Values from experiment

composition	volume of the conventional unit cell (experimental) [Å³]
Na2Mn3Cl8 (R-3m, hexagonal axes, 39 atoms per cell, powder, 300 K, X-ray and neutron diffraction)	943
K2S (C1 (fluorite or antifluorite type), Fm-3m, 12 atoms per cell)	402
K2Hg(CN)4 (spinel-type, Fd-3m, Z = 8, 298 K, neutron powder diffraction)	2090
H4C3O (Pbca, Z = 8, 150 K, diffraction)	647
VO2 (rutile type, P42/mnm, 6 atoms per cell)	59
TiFe (Pm-3m, 2 atoms per cell)	26
LiTl (Pm-3m, 2 atoms per cell, diffraction)	41
In2S3 (tetragonal beta, ordered-vacancy defect spinel, I41/amd, Z = 16, 309 K, synchrotron powder XRD)	1880
LaPd2Al2 (tetragonal CaBe2Ge2 type, P4/nmm, 10 atoms per cell, powder X-ray diffraction)	195
P (A17 orthorhombic, Cmce, 8 atoms per cell, 300 K, high-pressure powder XRD)	152
CuAsPtS2 (Cmc21, 20 atoms per cell, diffraction)	349
Cs3Cr2I9 (form II, R-3c, hexagonal axes, 84 atoms per cell, neutron powder diffraction)	3570
C10H7Br2NO2 (P-1, Z = 2, 120 K, diffraction)	522
EuCl3 (hexagonal, P63/m, Z = 2)	195
Eu(FeAs)2 (I4/mmm, 10 atoms per cell, single crystal, 295 K, single-crystal X-ray diffraction)	186
NaCrS2 (caswellsilverite, R-3m, hexagonal axes, Z = 3)	210